orthorhombic PtCu4Zn3 (Pmma) was studied in r2SCAN, where its volume-normalized absorption cross section of a small nanosphere in water (400–700 nm) equals 23 μm²/μm³ and its volume-normalized absorption cross section of a small nanosphere in water (700–1350 nm) equals 2.1 μm²/μm³.
A La-on-Ca substitution in triclinic Ca4P6O19 (P-1) (Wyckoff position 2i (0.19, 0.01, 0.63)) was studied in r2SCAN with HSE06 band edges, where its PL FWHM (300 K, hole capture, initial charge -3) equals 0.97 eV.
As measured, Mg2GeO4 (Fd-3m) has a volume of 10.01 Å³/atom (diffraction). tetragonal magnesium orthogermanate (I-42d) was studied in first-order quasi-harmonic phonons in HSE06 (with r2SCAN's k-mesh correction), where its HSE06 volume at 300 K including vibrational effects equals 12.23 Å³/atom and its degree of cancellation of the positive part of the thermal expansion by negative-γ phonon modes at 300 K with the HSE06 hybrid functional equals 50 %.
Within GW (G0W0 from PBEsol), CaPdAs (P-6m2) is found to have a mean density of states in a window of roughly ±0.2 eV centred on EF of 0.426 states/eV per atom and a mean Fermi velocity ⟨vF⟩ of 6.434 10⁵ m/s.
cubic Ta15Ru (Pm-3m) was studied in r2SCAN, where its incompressibility equals 211 GPa.
NaBeP (P-6m2) was studied in LDA, where its softest optical mode frequency at q = 0 (negative if unstable) equals 152.1 cm^-1.
half-Heusler MnPtSn was studied in r2SCAN, where its G equals 31 GPa and its elastic modulus equals 84 GPa.
Within r2SCAN+U, monoclinic Ca2NiTeO6 (P21/c) is found to have a magnetic moment per atom of 0.0 μ_B/atom.
Within r2SCAN, triclinic Sr3Si2B6O16 (P-1) (temperature: 300 K) is found to have a κ_lat (a axis) of 5.5 W/(m K), a lattice thermal conductivity along the b axis of 3.1 W/(m K) and a κph ∥ c of 5.9 W/(m K).
monoclinic C3H18ClLaNO13P3 (Cc) was studied in r2SCAN+rVV10, where its per-atom electron population of the occupied La(4f) states equals 0.2, its centroid of the occupied La 4f PDOS (E_VBM = 0) equals -2.05 eV, its per-atom electron population of the occupied C(2p) states equals 3.2, its centroid of the occupied C 2p PDOS (E_VBM = 0) equals -4.37 eV, its per-atom electron population of the occupied P(3p) states equals 1.3 and its centroid of the occupied P 3p PDOS (E_VBM = 0) equals -4.77 eV.
Within r2SCAN, a neutral As monovacancy in rhombohedral CdGaAsS (R3m) (As-rich regime) is found to have a formation energy before relaxation of 4.02 eV.
monoclinic zinc molybdate (P2/c) (temperature: 300 K) was studied in r2SCAN, where its phonon thermal conductivity (κph) equals 3.6 W/(m K), its lattice thermal conductivity without isotope scattering equals 3.6 W/(m K), its lattice contribution to the thermal conductivity with 100 nm grains equals 3.1 W/(m K), its phonon thermal diffusivity equals 1.3 mm²/s, its isochoric heat capacity per unit volume equals 2.85 MJ/(m³ K) and its heat-capacity-weighted phonon–phonon linewidth in per cent of frequency equals 3.1.